DFT results

Zn3HgMg2Se6 (#156) by SevenNet-l3i5 (machine-learned potential) (remark: without LO-TO splitting) -> ω_max(Γ) 296 1/cm
InCoSc2 (#123), -0.5% biaxial strain in the (100) plane by HISS (remark: without LO-TO splitting) -> ω_max(Γ) 273 1/cm
Cd6SeTe5 (#146) by Stillinger-Weber (force field) (remark: without LO-TO splitting) -> ω_max(Γ) 227 1/cm
ZnPdRhCd (#216) by HSE06 (remark: without LO-TO splitting) -> ω_max(Γ) 195 1/cm
GaCuSrBa (#160) by HSE06 (remark: without LO-TO splitting) -> ω_max(Γ) 152 1/cm
SrAu4In (F-43m) by PET-OMat-S (machine-learned potential) (remark: without LO-TO splitting) -> ω_max(Γ) 173 1/cm
HfNbRuZn (I4/mmm), +2.25% shear strain between [001] and [110] by MACE-MPA-0 (machine-learned potential) (remark: doubtful: it relaxed to a cell whose proportions differ from the given one's by over 8%; without LO-TO splitting) -> ω_max(Γ) 200 1/cm
HfWNb2C4 (Pmmm) by PET-OMat-S (machine-learned potential) (remark: without LO-TO splitting) -> ω_max(Γ) 622 1/cm
GaInNiF6 (#149) by r2SCAN+U (remark: without LO-TO splitting) -> ω_max(Γ) 510 1/cm
PdAs2O6 (#162) by r2SCAN (remark: without LO-TO splitting) -> ω_max(Γ) 749 1/cm
orthorhombic Ta3N5 by OFR2 (remark: without LO-TO splitting) -> ω_max(Γ) 886 1/cm; vs expt.: Ta3N5 (orthorhombic Ta3N5, Cmcm): highest zone-centre phonon = 910 cm⁻¹ (film, 300 K, Raman spectroscopy)
ordered In0.25Al0.75Sb0.5P0.5 (#156), +0.5% uniaxial strain along [1-100] by HSE06 (remark: without LO-TO splitting) -> ω_max(Γ) 441 1/cm
GeTeSe (#1) by r2SCAN+rVV10 (remark: without LO-TO splitting) -> ω_max(Γ) 288 1/cm
AlYSrS4 (#11) by r2SCAN (remark: has imaginary modes; without LO-TO splitting) -> ω_max(Γ) 501 1/cm
ordered Sc1.5Al0.5N (#194) by r2SCAN (remark: without LO-TO splitting) -> ω_max(Γ) 566 1/cm
AgNiRhF6 (P42nm) by r2SCAN+U (remark: has imaginary modes; without LO-TO splitting) -> ω_max(Γ) 529 1/cm